{"formula": "orthorhombic BaCaAl4O8", "sg": "Imm2", "case": "positive charge carriers (holes)", "xc": "HSE06 with spin–orbit coupling", "remark": "The holes are so heavy that they may hop rather than move in bands, which the calculation assumes", "thermoelectric power at 900 K and a carrier density of 1e+18 cm⁻³ [μV/K]": 851, "thermoelectric power at 900 K and a carrier density of 1e+19 cm⁻³ [μV/K]": 653, "thermoelectric power at 900 K and a carrier density of 1e+20 cm⁻³ [μV/K]": 454, "thermoelectric power at 900 K and a carrier density of 1e+21 cm⁻³ [μV/K]": 257}
{"formula": "orthorhombic Ba4Pt3Ga", "sg": "Pmm2", "xc": "r2SCAN meta-GGA", "DOS at the Fermi level [per eV per atom]": 0.49}
{"formula": "triclinic C7H7Cl5Ru", "sg": "P-1", "xc": "r2SCAN+rVV10", "average atomic basin volume of ruthenium from Bader analysis [Å3]": 14.4, "average atomic basin volume of carbon from Bader analysis [Å3]": 9.7, "average atomic basin volume of hydrogen from Bader analysis [Å3]": 5.7, "average atomic basin volume of chlorine from Bader analysis [Å3]": 28.9}
{"formula": "IrSbSe4", "sg": "C2/m", "xc": "r2SCAN+rVV10", "G [GPa]": 26, "tensile modulus [GPa]": 65}
{"formula": "laitakarite (Bi4Se3)", "case": "uniaxial [1-100] strain of -1.5%", "xc": "GFN1-xTB (tight binding)", "atomic volume [Å^3/atom]": 27.4, "experimental value": "unstrained Bi4Se3 (R-3m): volume = 30.08 Å³/atom (diffraction)"}
{"formula": "Sr2ScO3F", "sg": "P4/nmm", "case": "(101) surface, ending in O (out of ScO) over Sc (out of ScO) and OF, from the bulk band edges", "xc": "r2SCAN meta-GGA", "surface electron affinity (EA) [eV]": 0.46}
{"formula": "tetragonal Ta4Nb", "sg": "I4/m", "xc": "PBEsol with spin–orbit coupling", "total e–ph coupling constant": 1.00, "relative contribution of the three lowest phonon branches to λ [%]": 30, "superconducting transition temperature [K]": 8.9, "superconducting Tc from anisotropic theory [K]": 9.1, "Tc (McMillan) [K]": 9.0, "Tc (Allen-Dynes) [K]": 9.5, "experimental value": "Nb0.2Ta0.8 (alloy, Im-3m): superconducting temperature = 4.65 K"}
{"formula": "tetragonal Y5Rh2Bi", "sg": "I4/mcm", "xc": "r2SCAN meta-GGA", "nearest-neighbour bond length d(Y–Rh) [Å]": 2.89, "nearest-neighbour bond length d(Y–Bi) [Å]": 3.34}
{"formula": "glassy Al–Zr–Hf–Si–O–N (24.7 at.% Al, 10.9 at.% Zr, 4.2 at.% Hf, 2.1 at.% Si, 31.4 at.% O and 26.7 at.% N)", "xc": "r2SCAN meta-GGA", "remark": "a learned potential made the glass", "static k value": 14.7}
{"formula": "orthorhombic Ta2Pt3Se8", "sg": "Pbam", "case": "Vac_Se center, Wyckoff site 4h, x = 0.07, y = 0.37, z = 0.5, growth conditions giving the lowest defect formation energy", "xc": "r2SCAN with HSE06 band edges", "formation energy at the VBM for charge state 0 [eV]": 1.64, "formation energy at the VBM for charge state -1 [eV]": 3.07}
{"formula": "cubic SrCa3F8", "sg": "Pm-3m", "xc": "r2SCAN meta-GGA", "electric field gradient Vzz at Sr [×10²¹ V/m²]": 0.00, "electric field gradient Vzz at Ca [×10²¹ V/m²]": -0.83, "asymmetry parameter of the electric field gradient at Ca": 0.00, "Ca NQCC (absolute value) [MHz]": 0.820, "position of the highest-frequency peak in the calcium NQR spectrum [MHz]": 0.176, "electric field gradient Vzz at F [×10²¹ V/m²]": -1.17}
{"formula": "tetragonal Ca4ScSe5", "sg": "I4/mmm", "xc": "r2SCAN+rVV10", "ΔEf [eV/atom]": -2.20}
{"formula": "monoclinic Sc2SnTe4", "sg": "C2/m", "xc": "the study of doping limits (r2SCAN+rVV10, against HSE06's band edges)", "n-type doping limit below the conduction band minimum [eV]": 0.31, "Fermi-level limit for hole doping, measured upward from the top of the valence band [eV]": -0.33, "lesser of the p-type doping limit above EV and the n-type doping limit below EC [eV]": -0.33}
{"formula": "trigonal Mn3Se2S4", "sg": "P3m1", "xc": "r2SCAN+rVV10", "Mn 3d orbital occupancy per atom": 5.3, "EF-referenced center of mass of the occupied Mn 3d partial DOS [eV]": -3.84, "Se 4p orbital occupancy per atom": 4.4, "EF-referenced center of mass of the occupied Se 4p partial DOS [eV]": -3.31, "S 3p orbital occupancy per atom": 4.6, "EF-referenced center of mass of the occupied S 3p partial DOS [eV]": -3.52}
{"formula": "trigonal MgZnO2", "sg": "P3m1", "xc": "r2SCAN meta-GGA", "electron band mass [m₀]": 0.29}
{"formula": "C22H17N", "sg": "C2", "case": "at 1 GPa", "xc": "HSE06+D3", "atomic volume [Å^3/atom]": 8.9, "experimental value": "C22H17N (C2) at ambient pressure: volume = 9.67 Å³/atom (133 K, diffraction)"}